formula & space group & case & functional & remark & result & measured \\
\hline
fcc Cd & - & - & MACE-MPA-0 (machine-learned potential) & - & cell volume per atom 22.6 Å3/atom & Cd (P63/mmc): volume 21.59 Å³/atom (diffraction) \\
NaNiMoF6 & P321 & - & r²SCAN+U & - & calculated E$_{gap}$ 3.74 eV & - \\
RhInCl$_{6}$ & P312, No. 149 & - & HSE06 hybrid DFT & - & calculated E$_{gap}$ 3.48 eV & - \\
CrGeTe$_{3}$ & R-3, No. 148 & - & HSE06 hybrid DFT & - & calculated smallest valence-to-conduction band separation at the same k-point 1.34 eV & - \\
Ga$_{3}$NiCo$_{2}$ & Cmmm, No. 65 & - & r2SCAN meta-GGA & - & cell volume per atom 11.8 Å3/atom & - \\
Ru$_{2}$SrSb$_{2}$ & I4/mmm, No. 139 & - & GGA-PBEsol & - & cell volume per atom 22.1 Å3/atom & - \\
AgZn2InTe4 & I-42m & - & HSE06 hybrid DFT & - & calculated smallest valence-to-conduction band separation at the same k-point 1.53 eV & - \\
B2 CdCa & - & - & GGA-PBE & doubtful & average band velocity magnitude at E$_{F}$ 6.481 10⁵ m/s & - \\
Cu6TaVS8 & F-43m & - & r2SCAN meta-GGA & - & crystallographic density D$_{x}$ 4.49 g cm⁻³; formation energy ΔE$_{cp}$ relative to the most competing phases -1 meV atom⁻¹; cohesive energy of the solid 4.45 eV per atom & - \\
MoVO$_{5}$ & P4/n, No. 85 & bands: r2scan & r2SCAN meta-GGA & - & frontier d-band width 0.84 eV; dominant hopping parameter t for the frontier d bands 0.100 eV; dimensionality of the network of ions linked by large transfer integrals 2; energy spread of the frontier d-orbital levels 0.00 eV & - \\
Al$_{2}$Mo & P6/mmm, No. 191 & - & GGA-PBEsol & - & elastic stiffness coefficient c$_{13}$ 79.80 GPa; elastic stiffness coefficient c$_{33}$ 380.3 GPa; elastic stiffness coefficient c$_{44}$ 63.54 GPa; unscreened plasma energy averaged over polarisation directions 4.990 eV; bare in-plane plasma frequency ω$_{p}$,ab 4.890 eV; c-axis Drude plasma frequency 5.185 eV & - \\
AgNO$_{3}$ & R-3c, No. 167 & - & GGA-PBEsol & - & bulk elastic modulus 47 GPa & AgNO3 (Pbca): bulk modulus 28.8 GPa \\
B$_{7}$C$_{10}$N$_{3}$ & P-4m2, No. 115 & - & r2SCAN meta-GGA & - & total magnetic moment per atom 0.00 μB per atom & - \\
Si$_{3}$As$_{4}$ & P-43m, No. 215 & - & diffusion Monte Carlo on cohesion (with LDA's fixed nodes) & - & E$_{coh}$ (DMC) 3.66 eV per atom & - \\
In$_{2}$AcYLa$_{4}$ & I4/mmm, No. 139 & - & GGA-PBEsol & - & calculated E$_{gap}$ 0.00 eV & - \\
SnGeSb$_{4}$Te$_{8}$ & Cm, No. 8 & 2D slab, 2-layer slab & PET-OMat-S+D3(BJ) (machine-learned potential) & - & cleaving energy 0.50 J/m² & - \\
Zn$_{3}$Y$_{2}$Gd & P4/mmm, No. 123 & - & r2SCAN meta-GGA & - & largest atom-resolved magnetic moment 7.30 Bohr magnetons; saturation magnetisation μ_0M_s 0.68 T; absolute DOS spin polarization at E$_{F}$ 1 %; E(lowest non-FM order) − E(FM) 11 meV per magnetic atom & - \\
W$_{2}$Ta$_{2}$GeSi$_{7}$ & Imm2, No. 44 & - & GGA-PBEsol & - & calculated E$_{gap}$ 0.00 eV & - \\
FeLiF$_{4}$ & P-42$_{1}$m, No. 113 & - & r²SCAN+U & - & formation enthalpy -2.82 eV per atom & - \\
La$_{2}$BrCl$_{2}$ & C2/m, No. 12 & - & r²SCAN+rVV10 & - & crystallographic density D$_{x}$ 4.34 g cm⁻³; cohesive energy of the solid 4.63 eV per atom & - \\
ZnLiAs & Pnma, No. 62 & - & HSE06+D3 & - & cell volume per atom 15.9 Å3/atom & - \\
ZnIn2S4 & Imma & - & GGA-PBE & - & crystallographic density D$_{x}$ 4.50 g cm⁻³; formation energy ΔE$_{cp}$ relative to the most competing phases 73 meV atom⁻¹; cohesive energy of the solid 3.14 eV per atom & ZnIn2S4 ((III)a layered polytype, R3m): density 4.42 g/cm³ \\
CoMg$_{2}$H$_{6}$ & Fm-3m, No. 225 & - & r2SCAN meta-GGA & - & formation enthalpy -0.24 eV per atom & - \\
zinc-blende SnC & - & (110) face, H-capped slab of thickness 9.0 Å & WC & - & calculated E$_{gap}$ 1.76 eV & - \\
Ni$_{8}$PtFe$_{2}$Mn & Pmm2, No. 25 & - & PET-OMat-S (machine-learned potential) & - & cell volume per atom 11.6 Å3/atom & - \\
Sr2LaCu6 & P6/mmm & - & r2SCAN meta-GGA & - & cell volume per atom 21.6 Å3/atom & - \\
Be$_{2}$PbGe$_{2}$ & P4/nmm, No. 129 & +3% axial strain in the [100] direction & DFT-LDA & - & energy relative to the unstrained structure 2.481 meV atom⁻¹; σ (uniaxial, tension positive) 1.298 GPa & - \\
CuY$_{2}$RbS$_{4}$ & Cmcm, No. 63 & - & r²SCAN+rVV10 & - & formation enthalpy -1.94 eV per atom & - \\
IrTcB$_{4}$ & P2$_{1}$/m, No. 11 & - & r²SCAN+rVV10 & - & crystallographic density D$_{x}$ 10.08 g cm⁻³; formation energy ΔE$_{cp}$ relative to the most competing phases 8 meV atom⁻¹; cohesive energy of the solid 6.88 eV per atom; D(E$_{F}$) 0.17 per eV per atom & - \\
Co$_{2}$CdBaO$_{5}$ & P4/mmm, No. 123 & - & r²SCAN+U+rVV10 & - & total magnetic moment per atom 0.00 μB per atom & - \\
zinc-blende CdSe & F-43m & - & r2SCAN meta-GGA & - & cell volume per atom 28.9 Å3/atom & CdSe (P63mc): volume 28.05 Å³/atom (diffraction) \\
Al3O3N & R-3m & - & GGA-PBE & - & shear modulus of elasticity 134 GPa; Young's modulus 332 GPa & Al3O3N (spinel, Fd-3m): Young's modulus 330 GPa (298 K) \\